When SrZnOS (strontium zinc oxysulfide) [P63mc, hexagonal] is calculated with r2SCAN, the lattice contribution to the thermal conductivity along a at room temperature (Boltzmann transport, r2SCAN functional) is 6.15 W m⁻¹ K⁻¹, the b-axis lattice thermal conductivity at room temperature from the Boltzmann transport equation with r2SCAN is 6.15 W m⁻¹ K⁻¹, the lattice thermal conductivity along [001] at room temperature obtained by solving the BTE with r2SCAN force constants is 5.15 W m⁻¹ K⁻¹, the phonon mean free path at 50% cumulative lattice thermal conductivity at room temperature (BTE, r2SCAN) is 29.9 nm, the direction-averaged phonon thermal conductivity of the isotopically pure crystal at room temperature from the Boltzmann transport equation with r2SCAN is 5.92 W m⁻¹ K⁻¹ and the fractional four-phonon contribution to the inverse lifetime of heat-carrying phonons at room temperature from Boltzmann transport theory at the r2SCAN level is 10.1 %. When Ba2F8Re [C2/m, monoclinic] is calculated with r2SCAN, the nearest-neighbour bond length d(Re–F) is 1.94 angstrom and the nearest-neighbour bond length d(Ba–F) is 2.56 angstrom. When Lu2W3O12 [Pbcn] is calculated with r2SCAN shifted to the HSE06 gap, the index of refraction for a-polarized light (589 nm) is 1.75, the b-axis refractive index at 589 nm is 1.76 and the c-axis refractive index at 589 nm is 1.75. When ErRbS2 [R-3m, rhombohedral] is calculated with r2SCAN+rVV10, the ratio of bulk to shear moduli (K/G) is 1.59, the longitudinal elastic wave velocity (vl) is 4.32 km s⁻¹, the shear wave velocity is 2.53 km s⁻¹, the mean acoustic wave velocity is 2.80 km s⁻¹, the Debye characteristic temperature is 280 K and the minimum lattice thermal conductivity is 0.59 W m⁻¹ K⁻¹. We ran r2SCAN on In2KO12Ta3TlW [P-1, triclinic] (remark: with spin-orbit coupling) and found that its energy relative to competing phases is 73 meV per atom. When the (100) Ag2GaGeSr surface [I4mm, tetragonal] (film thickness 4.5 Å) is calculated with r2SCAN, the theoretical band gap is 0.00 eV. We ran r2SCAN on the (111) AlAsSiTe3Zn surface [Cm, monoclinic] and found that its surface energy γ is 0.42 J m-2. When CuO2Rh [P63/mmc, hexagonal] is calculated with r2SCAN, the energy above hull (E_hull) is 0.0 meV per atom, the cohesive energy (E_coh) is 4.55 eV/atom and the theoretical density is 7.04 g/cm3. We ran r2SCAN on Cu4Mg3Sc2 [P-3m1, trigonal] and found that its compression modulus is 77 GPa. When Nb6PtC4 [Cmcm] is calculated with r2SCAN, the interband ε2 at 3 eV is 15 and the interband ε2 at 5 eV is 12. When Sb_Ge (8-fold site) in Ca5Ge3 [I4/mcm, tetragonal] (1 out of 12) is calculated with AM05, the density of states within about 0.4 eV of the Fermi energy is 0.393 states/eV per atom. We ran r2SCAN+rVV10 on CsO2RbSSi [C2/m, monoclinic] and found that its energy above hull (E_hull) is 72 meV per atom, its cohesive energy (E_coh) is 4.67 eV/atom and its theoretical density is 3.55 g/cm3. When Ni2O4Zn [P1, triclinic] is calculated with r2SCAN+U, the NV (300 K) is 8.7e+19 cm⁻³, the separation of the two highest valence bands in the VBM spin channel is 0.02 eV and the energy separation between the spin-up and spin-down valence-band maxima is 0.62 eV. We ran r2SCAN+rVV10 on Hf4N4Ta [I4/m, tetragonal] and found that its compression modulus is 268 GPa. We ran r2SCAN on the O 1s core level of pyrochlore Y2Ti2O7 [Fd-3m] (reference: IrO2, in space group 136) and found that its binding energy relative to the valence band maximum is 527.71 eV, its core-level shift is -2.29 eV, its initial-state contribution to the binding energy shift is -3.57 eV and its relaxation contribution to the binding energy shift is 1.28 eV. We ran r2SCAN on Ga3NbZr4 [I4/mmm, tetragonal] and found that its density of states within about 0.2 eV of the Fermi energy is 0.361 states/eV per atom. When C4H7BrINS2 [Cc, monoclinic] (pressure: 12 GPa) is calculated with DSH, the theoretical minimum direct band gap is 3.880 eV. When MgHf3 [I4/mmm] is calculated with r2SCAN, the CIELAB lightness L* is 80, the redness (a*) is -2, the colour coordinate b* is 3 and the C*ab is 4. When CuIn2PSe2 [I-4m2] is calculated with PBEsol, the softest optical mode frequency at q = 0 (negative if unstable) is 48.36 cm-1. When S_Mo in ordered W0.5Mo0.5S2 [P-3m1, trigonal] is calculated with r2SCAN+rVV10 with HSE06 band edges (remark: further charges may be stable), the (0/-1) level relative to the valence band maximum is 0.70 eV, the (0/-1) level's depth below the conduction band minimum is 0.65 eV, the (-1/-2) level relative to the valence band maximum is 0.97 eV and the (-1/-2) level's depth below the conduction band minimum is 0.38 eV. When Au5Co [Cmmm, orthorhombic] is calculated with EAM (force field) (remark: not the ground state; doubtful: it relaxed to a cell whose proportions differ from the given one's by over 8%), the atomic volume is 16.0 Å^3/atom. We ran r2SCAN shifted to the HSE06 gap on Ag2CaSe2 [P-3m1, trigonal] and found that its refractive index in the long-wavelength limit is 2.63, its ε_inf is 6.92, its n at 589 nm is 2.84, its optical birefringence (λ → ∞) is 0.110, its Δn at 589 nm is 0.162 and its lowest photon energy with direct absorption coefficient α_dir ≥ 1 μm⁻¹ is 1.57 eV. We ran r2SCAN+rVV10 on the (001) CGe2Mo2Th surface [P4/mmm, tetragonal] and found that its vacuum work function is 3.11 eV. We ran r2SCAN on NpAs2 (neptunium diarsenide) [P4/nmm, tetragonal] and found that its atomic volume is 22.0 Å^3/atom. As measured, NpAs2 (P4/nmm) has a volume of 20.95 Å³/atom (diffraction). When AgBa2F2O2 [I4/mmm, tetragonal] is calculated with r2SCAN, the zz component of the O electric-field-gradient tensor in its principal axis system is 16.7 ×10²¹ V/m², the ηQ(O) is 0.16, the unsigned quadrupole coupling constant (QCC) of O is 10.3 MHz, the highest ν_NQR(O) is 3.09 MHz, the zz component of the F electric-field-gradient tensor in its principal axis system is 0.70 ×10²¹ V/m² and the ηQ(F) is 0.00. When Hg2Mg2SeTe3 [P3m1] is calculated with PET-OMat-S (machine-learned potential) (remark: without LO-TO splitting), the top zone-centre optical mode is 260 cm-1. When BiGaNi2Zr2 [I-42d, tetragonal] (at T = 300 K) is calculated with r2SCAN, the median heat-carrier MFP is 57 nm, the median speed of heat-carrying phonons is 2.7 km s⁻¹ and the median phonon scattering time for heat-carrying modes is 19 ps. When Hf2Rh2Zr3 [C2/m, monoclinic] is calculated with r2SCAN, the 450 nm reflectance is 53 %, the 550 nm reflectance is 55 %, the 633 nm reflectance is 56 % and the 650 nm reflectance is 56 %. When YMn9Si2 [I41/amd] is calculated with r2SCAN, the ρλ product along the least favorable axis is 33.6 ×10⁻¹⁶ Ω m² and the transport spin polarisation is 10 %. We ran LDA on ordered Ge0.5Si2.5N4 [F-43m, cubic] and found that its theoretical band gap is 3.42 eV. We ran r2SCAN+rVV10 on tetragonal Sr2TiO4 (001) covered by orthorhombic Bi2SiO5 (100) and found that its ideal work of separation (W_sep) is 1.56 J m-2 and its minimum distance across the interface d_min is 2.14 angstrom. When chalcopyrite silver indium selenide [I-42d, tetragonal] is calculated with r2SCAN, the total magnetic moment per atom is 0.00 Bohr magnetons per atom.